Simulation summary

Crystal & Symmetry & Case & Theory & Remark & Highest phonon wavenumber at q = 0 (without LO–TO splitting) [cm^-1] & lab value \\
\hline
monoclinic Pd$_2$InF$_8$ & #12 & -1% axial strain in the [010] direction & PET-MAD-S 1.6 (machine-learned potential) & without LO-TO splitting & 587 & - \\
trigonal ordered Sr$_{0.5}$Ca$_{0.5}$CuAs & #164 & - & DFT-PBEsol & without LO-TO splitting & 221 & - \\
hexagonal YSi$_2$ & #191 & - & DFT-PBEsol & without LO-TO splitting & 417 & - \\
rhombohedral SnNb(PO$_4$)$_3$ & #161 & - & DFT-r2SCAN & has imaginary modes; without LO-TO splitting & 1288 & - \\
cubic Ca$_3$AlO & #221 & +1% axial strain in the [110] direction & HSE03 & doubtful: the k-mesh, or the interpolation on it, may be too coarse; without LO-TO splitting & 284 & - \\
zinc-blende ZnS & F-43m & +2% uniaxial strain along [001] & DFT-r2SCAN & without LO-TO splitting & 273 & unstrained ZnS (F-43m): highest zone-centre phonon = 277.5 cm⁻¹ (16 K, Raman scattering) \\
tetragonal FeCo$_4$ & #87 & - & DFT-PBEsol & without LO-TO splitting & 278 & - \\
gamma′-TaCo$_3$ & - & (111) plane strained biaxially by +1.6% & DFT-r2SCAN & without LO-TO splitting & 274 & - \\
trigonal SrGaSiH & #156 & - & PET-MAD-S 1.6+D3(BJ) (machine-learned potential) & without LO-TO splitting & 1123 & - \\
Fr2HfF6 & P-3m1 & - & PET-MAD-S 1.6 (machine-learned potential) & without LO-TO splitting & 556 & - \\
Ni3Ge & P63/mmc & +2.4% uniaxial strain along [1-100] & DFT-HSE06 & without LO-TO splitting & 298 & - \\
hexagonal NaAcSbH & #187 & -1% axial strain in the [0001] direction & DFT-HSE06 & without LO-TO splitting & 885 & - \\